Calculated properties

1. CH3NH3C4H5O6 [P1]: r²SCAN+rVV10 mean Bader charge on carbon atoms 0.97 e, mean Bader charge on hydrogen atoms 0.34 e, mean Bader charge on oxygen atoms -1.24 e, mean Bader charge on nitrogen atoms -1.16 e
2. Ce4ReBr5 [C2/m]: r²SCAN+U magnetic moment on the rhenium atom -0.15 Bohr magnetons
3. solid hydrogen peroxide (HO) [#92], at 8 GPa: rVV10 mean atomic volume 6.4 Å³/atom; vs observed: HO (P41212) at ambient pressure: volume 8.24 Å³/atom (diffraction)
4. L12 Mn3Sb [#221]: r2SCAN meta-GGA bulk modulus B0 70 GPa
5. Cu2InAlO4 [#12]: r²SCAN+rVV10 (remark: doubtful) hole effective mass (harmonic mean over directions) 3.248 m₀
6. SrCu4F12 [#204]: r2SCAN meta-GGA spectral position of the reflectivity minimum 650 nm, dip reflectance 20 %
7. SrSi6N8 [Imm2], at 300 K: r2SCAN meta-GGA median mean free path Λ of thermal energy carriers 23 nm, median heat-carrier speed 4.0 km s⁻¹, τ_median of heat-conducting phonons 5.6 ps
8. La2PdCu [#11]: r2SCAN meta-GGA magnitude of the Cu quadrupole coupling constant 19.3 MHz, Cu NQR frequency ν_NQR (highest line) 10.1 MHz
9. SrF2 [P-62m]: r2SCAN meta-GGA phonon cutoff frequency 415 1/cm, highest long-wavelength LO phonon frequency ωLO 415 1/cm, average phonon frequency 213 1/cm, θD (from mean phonon frequency) 408 K, width of the widest forbidden frequency range between phonon bands 0 1/cm, zero-point vibrational energy (ZPVE) 39.5 meV per atom; vs observed: SrF2 (fluorite, Fm-3m): zone-centre LO phonon 391 cm⁻¹ (F1u mode, infrared), Debye temperature 374.7 K (298 K, from elastic constants, Hill average of single-crystal constants, ultrasonic pulse)
10. Co3Be2Si [P-3m1]: r2SCAN meta-GGA DOS(EF) 0.24 per eV per atom
11. K2GaAlSe4 [C2/c], gap: HSE06, wavelength: 193, period: 100, width: 30, height: 150: an index that was given by hand (remark: with an index that was given by hand) 193 nm extinction ratio as a wire-grid polarizer 59.5 dB, TM transmittance of the wire-grid polarizer at 193 nm 28 %, index of refraction of the film at 193 nm 2.21, film k at 193 nm 1.18
12. NdRh2P2 [#129], (100)-oriented surface, outermost layer NdRh2P2, subsurface NdRh2P2: r2SCAN meta-GGA work function Φ 4.02 eV
13. C6H18B3Cl6N3Pb3 [#161]: SevenNet-0+D3(BJ) (machine-learned potential) Hill-averaged shear modulus GH 5.51 GPa, modulus of elasticity (Hill average) 14.60 GPa, elastic tensor component C11 27.62 GPa, elastic tensor component C12 12.10 GPa, elastic tensor component C13 7.90 GPa, elastic tensor component C33 18.33 GPa
14. Sr2TiO3F2 [P4/nmm]: GW (G₀W₀@r²SCAN) computed Eg 4.66 eV; vs observed: band gap 3.36 eV (powder, 295 K, diffuse reflectance)
15. C9H7BrCuN3O2 [P-1]: r²SCAN+rVV10 K/μ 2.44, vl 3.85 km s⁻¹, transverse elastic wave velocity vt 1.98 km s⁻¹, Debye sound velocity vD 2.22 km s⁻¹, Debye temperature 305 K, κ_min 0.93 W/mK
16. rhombohedral CrBr3: HSEsol spin magnetic moment of Cr 2.89 Bohr magnetons; vs observed: ordered moment 2.74 μB (rhombohedral layered, for Cr, 6 K, neutron powder diffraction)